Calculated properties

crystal & space group & method & remark & highest optical phonon frequency at Γ [cm⁻¹] & observed \\
\hline
dolomite CaMgC2O6 & R-3 & DFT-PBEsol & without LO-TO splitting & 1441 & highest zone-centre phonon 1441 cm⁻¹ (295 K, Raman) \\